Within HSE06, TiCa2GeO6 [P4/m] is found to have a net magnetic moment μ of 0.00 μ_B/atom. Within GLLB-SC, stishovite (SiO2) [P4_2/mnm] (under uniaxial strain of -3.6% in the [110] direction, other dimensions fixed) is found to have a calculated direct band gap of 9.181 eV. In experiments on unstrained SiO2 (P42/mnm), the optical gap is 8.75 eV (single crystal, 290 K, optical absorption threshold). AuAg2Sn [P3m1] was studied in SCAN, where its calculated Eg equals 0.00 eV. HfGeSe [P4/nmm] was studied in r2SCAN+rVV10, where its density ρ equals 9.81 g cm⁻³, its signed distance to the hull of all other phases (positive above) equals -54 meV per atom, its cohesive energy of the solid equals 5.57 eV atom⁻¹ and its N(EF) equals 0.11 per eV per atom. Experiment gives it a density of 9.8 g/cm³ (tetragonal, X-ray density from lattice parameters).